Ga3Rh in #136 was studied in DFT-r2SCAN, where its cell volume per atom equals 17.3 A^3/atom. When Ga3Rh (Cmc21) is measured, the volume is 15.56 Å³/atom (diffraction).

Within DFT-r2SCAN, Ag2GaInO4 in #51 is found to have a me* of 0.32 m₀.

Within r²SCAN+rVV10 shifted to the HSE06 gap, Ba2Se2SnTe2 in #11 is found to have a b-axis refractive index at 589 nm of 2.68, a refractive index at 589 nm normal to the bc plane of 2.84 and a refractive index along the c axis at 589 nm of 3.27.

amorphous Nb0.51Zn0.26Ti0.23O1.99 was studied in r²SCAN with HSE06's shift (remark: a learned potential made the glass), where its computed Eg (Tauc) equals 4.232 eV and its n(633 nm) equals 2.196.